First-principles data

Formula  Space group  Case  Functional  Result  observed
GeSi3  P3m1  -1.6% biaxial strain in the (0001) plane  GGA-PBEsol  lattice constant a 3.809 Å; lattice constant c 6.431 Å; density 3.223 g/cm³; mean distance to the nearest neighbour 2.351 Å; shortest distance from Si to its first shell of neighbours 2.340 Å; longest distance from Si to its first shell of neighbours 2.411 Å  -
orthorhombic CaCl2  #58  -  GGA-PBEsol  lattice constant a 6.194 Å; lattice constant b 6.411 Å; lattice constant c 4.125 Å; density 2.250 g/cm³; mean distance to the nearest neighbour 2.716 Å  a = 6.261, b = 6.429, c = 4.167 Å (298 K, X-ray powder diffraction, on the paper's own axes), density 2.15 g/cm³ (hydrophilite)
La3Si2  #127  -  GGA-PBE  lattice constant a 7.935 Å; lattice constant c 4.447 Å  a = 7.87, c = 4.5 Å
TaZrSe4  C2/c  Al substituting for Zr, 25% Al  PBE+D3(BJ)  lattice constant a 12.04 Å; lattice constant b 7.195 Å; lattice constant c 6.189 Å; mean distance from the doped site to its 6 nearest neighbours 2.557 Å; change in volume per atom -0.394 %  -